DFT results

Q: What does HSE06 give for Na2Pd2US4 (sodium palladium uranium sulfide) [C2/m]?
A: The calculated direct gap Eg^dir is 0.33 eV.

Task: estimate the HSE06 result for BaCoNpO5 (barium cobalt neptunium oxide) [C2/c].
Answer: calculated direct gap Eg^dir 3.11 eV

Q: What does HSE06 give for Na2Zn3O2Se2 [C2/c]?
A: The calculated direct gap Eg^dir is 2.60 eV and the calculated band gap including spin-orbit coupling is 2.50 eV.

Task: estimate the HISS result for scheelite-type calcium molybdenum oxide (r²SCAN-relaxed geometry).
Answer: calculated direct gap Eg^dir 5.60 eV
Measurements on it find a band gap of 3.87 eV (powder, optical band gap).

Q: What does HSE06 give for LiInSn2Br6 (lithium indium tin bromide) [R3]?
A: The calculated direct gap Eg^dir is 2.35 eV, the calculated band gap including spin-orbit coupling is 2.22 eV and the calculated direct band gap with SOC is 2.24 eV.

Q: What does HSE06 give for K2Sr6Cd7Ge39 [R3]?
A: The calculated direct gap Eg^dir is 0.51 eV.

Task: estimate the HSE06 result for SnS [P4/m].
Answer: calculated direct gap Eg^dir 1.34 eV, calculated band gap including spin-orbit coupling 1.19 eV and calculated direct band gap with SOC 1.33 eV
As measured, SnS (orthorhombic, Pnma) has a smallest direct gap of 1.3 eV and a band gap of 1.09 eV (300 K).

Q: What does HSE06 give for FePa6Cl15 [I4/mmm]?
A: The calculated direct gap Eg^dir is 1.19 eV.